Computed values

## orthorhombic SrCaZnAsP (Cmc2<sub>1</sub>, No. 36), p-type carriers
HSE06+SOC results
Seebeck coefficient at 900 K (doping 1e+18 per cm³): 617 μV/K
Seebeck coefficient at 900 K (doping 1e+19 per cm³): 421 μV/K
Seebeck coefficient at 900 K (doping 1e+20 per cm³): 235 μV/K
Seebeck coefficient at 900 K (doping 1e+21 per cm³): 97 μV/K

## tetragonal AcCo<sub>2</sub>Si<sub>2</sub> (I4/mmm, No. 139)
r²SCAN results
density: 7.56 g/cm³
energy above competing phases: -48 meV/atom
states at Fermi level: 0.68 per eV per atom

## film of TiRu(110) [Pm-3m] on La<sub>2</sub>Zr<sub>2</sub>O<sub>7</sub>(110) [Fd-3m]
r²SCAN+rVV10 with HSE06 band edges results
remark: this method failed a lab check: a barrier's change between two metals on one substrate
electron barrier: 1.50 eV
hole barrier: 4.05 eV

## trigonal WSSe (P3m1, No. 156), -0.75% biaxial strain in the (0001) plane
rev-vdW-DF2 results
electron effective mass: 0.45 electron masses

## triclinic C<sub>8</sub>H<sub>7</sub>CoN<sub>3</sub>OS<sub>2</sub> (P-1, No. 2)
r²SCAN+rVV10 results
hole mass (at 18° from [1−10]): 28 m_e
hole mass (at 14° from [110]): 49 m_e

## NbW4Si10 (I4/mmm)
r²SCAN results
mean Bader basin volume (Nb): 13.3 Å³
mean Bader basin volume (W): 15.3 Å³
mean Bader basin volume (Si): 13.0 Å³

## monoclinic SrBiO<sub>3</sub> (C2/m, No. 12)
r²SCAN results
electronic permittivity: 7.09
refractive index: 2.66
birefringence: 0.134
reflectance below the gap: 0.206
electronic polarisability: 12.5 Å³ per formula unit
highest polar longitudinal frequency: 562 cm-1

## α-ZrI<sub>2</sub> (P2<sub>1</sub>/m, No. 11)
r²SCAN+rVV10 results
formation energy: -1.05 eV per atom
measured: ZrI2 (phase not stated): formation enthalpy = -259 kJ/mol (298 K)

## monoclinic KAg(NO<sub>3</sub>)<sub>2</sub> (P2<sub>1</sub>/c, No. 14)
r²SCAN+SOC results
valence spin splitting: 0.00 meV
valence spin splitting coefficient α: 0.00 eV Å
conduction spin splitting: 0.00 meV
conduction spin splitting coefficient α: 0.00 eV Å

## orthorhombic BaY<sub>2</sub>MgO<sub>5</sub> (Immm, No. 71), p-type carriers
r²SCAN+SOC results
Seebeck coefficient at 600 K (doping 1e+18 per cm³): 814 μV/K
Seebeck coefficient at 600 K (doping 1e+19 per cm³): 616 μV/K
Seebeck coefficient at 600 K (doping 1e+20 per cm³): 418 μV/K
Seebeck coefficient at 600 K (doping 1e+21 per cm³): 221 μV/K

## tetragonal MgZn<sub>4</sub>S<sub>5</sub> (I-4m2, No. 119)
r²SCAN+U, scaled to measurement results
energy of Mn²⁺'s emission from r2SCAN+U: 2.20 eV

## triclinic NiV<sub>9</sub>O<sub>15</sub> (P-1, No. 2)
r²SCAN results
formation energy: -2.54 eV per atom

## cubic Kr (Fm-3m, No. 225)
vdW-DF3-opt2 results
calculated smallest direct gap: 6.955 eV
measured: Kr (solid, Fm-3m): band gap = 11.6 eV (single crystal)

## triclinic YMg<sub>2</sub>O<sub>2</sub>(PO<sub>4</sub>) (P-1, No. 2)
r²SCAN+rVV10 results
magnetic moment: 0.00 μB per atom

## monoclinic InPO<sub>4</sub>·2H<sub>2</sub>O(010) surface, outermost layer H (out of OH<sub>2</sub>), subsurface half a plane of O, OH (out of OH<sub>2</sub>) and PO
r²SCAN results
filled surface states above valence top: 0.23 eV
tensile surface stress averaged over directions: -0.2 N/m

## orthorhombic Cs<sub>2</sub>Li<sub>14</sub>Pb<sub>3</sub>O<sub>14</sub> (Immm, No. 71)
r²SCAN shifted to the HSE06 gap results
refractive index at long wavelengths: 1.89
electronic permittivity: 3.57
refractive index at 589 nm: 1.94
birefringence at long wavelengths: 0.035
birefringence at 589 nm: 0.040
Abbe number: 21

## monoclinic Ca<sub>2</sub>RhAs<sub>2</sub> (C2/m, No. 12)
r²SCAN results
resistivity times mean free path along worst axis: 70.3 ×10⁻¹⁶ Ω m²

## Ca2CuO4 (I4/mmm)
PBEsol results
lowest optical phonon at the zone centre (negative if imaginary): 124.3 cm⁻¹

## F-43m GaP(110) on P-4m2 Si3Ge(112) [diamond structure (110)]
r²SCAN+rVV10 with HSE06 band edges results
remark: not checked against measurements
valence offset (film less substrate): -0.63 eV
conduction offset (film less substrate): 0.75 eV

## monoclinic Zr<sub>2</sub>Se<sub>3</sub>S<sub>3</sub> (Pm, No. 6)
r²SCAN+D4 results
volume: 23.2 Å³ per atom

## orthorhombic KMn<sub>4</sub>(PO<sub>4</sub>)<sub>3</sub> (Pnma, No. 62)
r²SCAN+U results
hole mass (along a): 2.7 m_e
hole mass (along b): 2.9 m_e

## monoclinic Hf<sub>3</sub>N<sub>4</sub> (C2/m, No. 12)
GW (G0W0 from r²SCAN) results
calculated least direct gap: 1.96 eV
quasiparticle weight at valence top: 0.77
quasiparticle weight at conduction bottom: 0.80
calculated band gap with spin-orbit coupling: 1.93 eV
calculated least direct gap with spin-orbit coupling: 1.97 eV
measured: Hf3N4 (I-43d): band gap = 1.8 eV (at an unstated temperature, by x-ray absorption and emission)

## monoclinic C<sub>8</sub>H<sub>4</sub>FNO<sub>2</sub> (P2<sub>1</sub>/c, No. 14)
r²SCAN+rVV10 results
electrons per atom (filled shells, N 2p): 3.6
band centre from the valence band top (filled shells, N 2p): -6.04 eV
electrons per atom (filled shells, F 2p): 5.3
band centre from the valence band top (filled shells, F 2p): -5.92 eV

## B-Ta2O5 (C2/c)
r²SCAN+rVV10 results
bulk modulus: 142 GPa

## I-42d AgInTe2(001) on I4/mmm CaO2(001)
r²SCAN+rVV10 with HSE06 band edges results
valence offset (film less substrate): 1.94 eV
conduction offset (film less substrate): -2.37 eV

## 4H-SiC, F-Mg pair (F<sub>C</sub>–Mg<sub>Si</sub>)
HSE06 results
transition level above valence band (+1/-1): 1.90 eV
transition level below conduction band (+1/-1): 1.24 eV

## orthorhombic BiSbSe<sub>3</sub> (Pnma, No. 62), Sn replacing Sb (Sn<sub>Sb</sub>)
r²SCAN+rVV10 with HSE06 band edges results
remark: further charges may be stable
transition level above valence band (+1/-1): 0.54 eV
transition level below conduction band (+1/-1): 0.79 eV

## Sn/AlSb(110)
r²SCAN results
interface energy: 0.40 J/m²

## I41/amd Sn(100) on F-43m GaN(110)
r²SCAN+rVV10 results
remark: this method failed a lab check: work of separation
work of separation: 1.16 J/m²

## hexagonal Nb<sub>4</sub>InC<sub>3</sub> (P6<sub>3</sub>/mmc, No. 194)
r²SCAN results
remark: metallic, and in good metals electrons carry most of the heat
bulk over shear modulus: 1.54
longitudinal sound speed: 7.12 km/s
transverse sound speed: 4.20 km/s
mean sound speed: 4.65 km/s
Debye temperature: 582 K
minimum lattice thermal conductivity: 1.5 W/(m K)

## Fe3ZnC (R-3m)
r²SCAN results
remark: metallic, and in good metals electrons carry most of the heat
bulk over shear modulus: 1.74
longitudinal sound speed: 6.30 km/s
transverse sound speed: 3.60 km/s
mean sound speed: 4.00 km/s
Debye temperature: 530 K
minimum lattice thermal conductivity: 1.5 W/(m K)

## monoclinic La<sub>8</sub>CoIr<sub>2</sub> (C2/m, No. 12)
r²SCAN results
states at the Fermi level: 0.80 per eV per atom